First-principles data

Experimentally, TiO2 (Pbca) has a volume of 10.72 Å³/atom (diffraction).
Task: estimate the GFN1-xTB (tight binding) result for brookite (titanium(IV) oxide).
Answer: volume per atom 10 Å³ per atom

Q: What does SG4 give for MoIr2Co in Cmcm?
A: The volume per atom is 13 Å³ per atom.

Task: estimate the r²SCAN result for monoclinic Ag2CoV2S6 in No. 12.
Answer: volume per atom 19 Å³ per atom

Task: estimate the PBEsol result for TaNbC in P31m.
Answer: volume per atom 14 Å³ per atom

Q: What does r2SCAN+D3(BJ)-ATM give for tetragonal TaRu3Si2 in No. 123?
A: The volume per atom is 13 Å³ per atom.

Q: What does r2SCAN+rVV10 give for monoclinic RbK2TlBr4 in No. 10?
A: The volume per atom is 36 Å³ per atom.

Task: estimate the PET-OMAD-S (machine-learned potential) result for trigonal MgAs2O6 in No. 162.
Answer: volume per atom 10 Å³ per atom

In the lab, Cs2SnP2Se6 (P21/c) shows a volume of 32.97 Å³/atom (293 K, diffraction).
Q: What does HSE06 give for monoclinic Cs2SnP2Se6 in No. 14?
A: The volume per atom is 35 Å³ per atom.